N-type conduction in CuAu₂InO₆ [C2/c] was studied in HSE06 + spin-orbit coupling, where its (S²σ/τ)_max at room temperature equals 14 ×10¹⁰ W/(m K² s), its (S²σ/τ)_max at T = 600 K equals 22 ×10¹⁰ W/(m K² s) and its (S²σ/τ)_max at T = 900 K equals 24 ×10¹⁰ W/(m K² s).

orthorhombic MoP₂ (010) on orthorhombic Ca₂SiO₄ (110) was studied in r2SCAN+rVV10 (remark: this method failed a lab check: work of separation), where its work of separation equals 0.298 J/m^2.

Mn₄CuGaC₂ [P6̄m2] was studied in DFT (PBEsol), where its average volume per atom equals 10.5 Å³ per atom.

Experimentally, SO2 (Aea2) has a refractive index of 1.48 (film, at 670 nm, 85 K, two-angle laser interferometry). Within HSE06+D3, SO₂ [Aea2] (+1.6% uniaxial strain along [100], other dimensions held) is found to have an onset of the high-absorption region (α ≥ 10/μm) of 5.353 eV, a R(589 nm) of 4.687 %, a n at 589 nm of 1.553, an extinction coefficient at 589 nm of 0.000, a n at 193 nm of 2.175 and an extinction coefficient at 193 nm of 0.250.

C₄H₅O₄NS [P1̄] was studied in r2SCAN+rVV10, where its elastic stiffness constant C11 equals 20.4 GPa, its elastic stiffness constant C12 equals 13.4 GPa, its elastic stiffness constant C13 equals 8.6 GPa, its elastic stiffness constant C22 equals 21.9 GPa, its elastic stiffness constant C23 equals 10.2 GPa and its elastic stiffness constant C33 equals 20.6 GPa.

an a-Al₀.₇Be₀.₃O₁.₁₆N₀.₁₃ gate dielectric on GaN was studied in r2SCAN with hybrid band edges (remark: a learned potential made the glass), where its VBO (barrier for holes) equals 0.88 eV.

Ce₄PuS₁₀ [I4/m] was studied in DFT (r2SCAN), where its formation energy relative to the convex hull equals 43 meV atom⁻¹, its energy of cohesion equals 5.23 eV per atom, its D_calc equals 5.34 g cm⁻³ and its formation energy with SOC equals -1.987 eV per atom.

Within r2SCAN+rVV10, Ba₄InO [Cmcm] is found to have an average atomic basin volume of barium from Bader analysis of 35.2 Å3, an average atomic basin volume of indium from Bader analysis of 61.9 Å3 and an average atomic basin volume of oxygen from Bader analysis of 16.2 Å3.

Within DFT (r2SCAN), IrIn₄S [Imma] is found to have an ε2 at 0.5 eV excluding the intraband (Drude) term of 32, an ε2 at 0.75 eV excluding the intraband (Drude) term of 13, an ε2 at 1 eV excluding the intraband (Drude) term of 11, an ε2 at 1.25 eV excluding the intraband (Drude) term of 13, an ε2 at 1.5 eV excluding the intraband (Drude) term of 14 and an ε2 at 2 eV excluding the intraband (Drude) term of 13.

Within DFT (r2SCAN), Pt₃Ga [P4/mbm] is found to have a Fermi-level density of states g(EF) in the presence of SOC of 0.56 per eV per atom.

Within r2SCAN+rVV10, non-crystalline As₁₉Se₈₁ (at.%) (remark: a learned potential made the glass; this method failed its lab check; its conductivities tend to be low) is found to have a thermal conductivity at room temperature from Allen-Feldman theory of 0.140 W m-1 K-1 and an α(300 K) of 0.107 mm²/s.

Within DFT (r2SCAN), ScHf [Pmmn] is found to have a Sc 3d partial density of states at the Fermi level per eV per Sc atom of 1.12 and a Hf 5d partial density of states at the Fermi level per eV per Hf atom of 1.23.

Measurements on Co2B (I4/mcm) find a saturation moment per atom of 0.507 μB (printed per 3d atom). Co₂B [I4/mcm] was studied in r2SCAN+rVV10, where its total magnetic moment per atom equals 0.89 μB/atom.

Within DFT (r2SCAN), VPd₂ [Immm] (at 600 K) is found to have a third-order force as a percentage of the second-order force for classical thermal displacements of 23, a 100 × τ_4ph⁻¹/τ_total⁻¹ for heat-carrying modes of 14 and a wave-like tunneling share of κL in percent of 2.

Within DFT (r2SCAN), Na₄HoSc₃Se₈ [R3̄m] is found to have an electron DOS effective mass of 1.6 m_0, a conduction band effective density of states Nc at room temperature of 4.9e+19 cm⁻³, an energy separation to the next conduction band of 0.00 eV, an effective hole mass of 0.64 m_0, a hole density-of-states effective mass of 1.4 m_0 and an effective density of states at the valence band edge at room temperature of 4.2e+19 cm⁻³.

Within r2SCAN+rVV10 and r2SCAN, αII-VO(PO₄) is found to have a strongest IR peak position of 972 cm⁻¹, an intensity of the strongest infrared line of 4905 km/mol, a ΣI_IR of 10160 km/mol and a wavenumber of the highest-lying longitudinal polar phonon of 1174 cm⁻¹.